Within r2SCAN, Ag2 Ga5 Zn5 (space group No. 12) is found to have a ħω_p (intraband, unscreened) of 6.52 eV, an unscreened plasma energy (minimum over polarisation directions) of 5.26 eV, a lowest bulk plasmon energy of 12.36 eV, a localized surface plasmon resonance quality factor −ε1/ε2 at 633 nm of 1.2, a total solar absorptance of an opaque surface of 17 % and a visible light transmittance of a 10 nm film of 10 %.
Within r2SCAN, C2 Pt1 Ti3 (space group No. 194) is found to have a ħω_p (intraband, unscreened) of 3.94 eV, an unscreened plasma energy (minimum over polarisation directions) of 3.27 eV, a lowest bulk plasmon energy of 11.35 eV, a total solar absorptance of an opaque surface of 45 %, a visible light transmittance of a 10 nm film of 24 % and an energy width ΔE of the hyperbolic window of 0.00 eV.
In (space group No. 213) was studied in r2SCAN, where its ħω_p (intraband, unscreened) equals 5.58 eV, its lowest bulk plasmon energy equals 10.97 eV, its localized surface plasmon resonance quality factor −ε1/ε2 at 633 nm equals 2.4, its total solar absorptance of an opaque surface equals 10 %, its visible light transmittance of a 10 nm film equals 14 % and its mean ε2 over 800–2500 nm (interband only, no Drude term) equals 105. Experimentally, In (I4/mmm) has a plasma energy of 10.9 eV (unrestricted Drude plus two-Lorentz fit).
N4 Sc1 Ti5 (space group No. 12) was studied in r2SCAN, where its ħω_p (intraband, unscreened) equals 3.05 eV, its unscreened plasma energy (minimum over polarisation directions) equals 2.22 eV, its lowest bulk plasmon energy equals 14.27 eV, its localized surface plasmon resonance quality factor −ε1/ε2 at 633 nm equals 0.08, its total solar absorptance of an opaque surface equals 46 % and its visible light transmittance of a 10 nm film equals 29 %.
Zn2SnSb2 (space group I4cm) was studied in r²SCAN+rVV10, where its ħω_p (intraband, unscreened) equals 2.74 eV, its unscreened plasma energy (minimum over polarisation directions) equals 2.64 eV, its lowest bulk plasmon energy equals 14.12 eV, its total solar absorptance of an opaque surface equals 41 %, its visible light transmittance of a 10 nm film equals 13 % and its energy width ΔE of the hyperbolic window equals 0.00 eV.
Within r²SCAN+U, Cr2 Mn1 O8 V1 (space group No. 65) is found to have a ħω_p (intraband, unscreened) of 1.79 eV, an unscreened plasma energy (minimum over polarisation directions) of 1.49 eV, a lowest bulk plasmon energy of 11.54 eV, a total solar absorptance of an opaque surface of 72 %, a visible light transmittance of a 10 nm film of 66 % and an energy width ΔE of the hyperbolic window of 0.00 eV.
Ca1 Ir2 Si2 (space group No. 129) was studied in r2SCAN, where its ħω_p (intraband, unscreened) equals 4.22 eV, its unscreened plasma energy (minimum over polarisation directions) equals 2.24 eV, its lowest bulk plasmon energy equals 19.13 eV, its localized surface plasmon resonance quality factor −ε1/ε2 at 633 nm equals 0.25, its total solar absorptance of an opaque surface equals 40 % and its visible light transmittance of a 10 nm film equals 33 %.
Ag8 Al2 Zn1 (space group No. 12) was studied in r2SCAN, where its ħω_p (intraband, unscreened) equals 7.14 eV, its unscreened plasma energy (minimum over polarisation directions) equals 6.69 eV, its localized surface plasmon resonance quality factor −ε1/ε2 at 633 nm equals 1.7, its total solar absorptance of an opaque surface equals 20 %, its visible light transmittance of a 10 nm film equals 35 % and its energy width ΔE of the hyperbolic window equals 0.00 eV.